Computed values

Calculations on ZnPt3 (P-6m2) with PET-OMat-S (machine-learned potential) yield a V/N of 15.2 Å^3/atom. When ZnPt3 (Pm-3m) is measured, the volume is 14.75 Å³/atom (diffraction). Calculations on IrRbF6 (R-3m) with r2SCAN+rVV10 yield a V/N of 15.6 Å^3/atom. Calculations on In3Cu2Sc3 (P-62m) with r2SCAN yield a V/N of 19.7 Å^3/atom. With r2SCAN, we obtain for KCrUO9N (P2_1/c) a V/N of 16.3 Å^3/atom.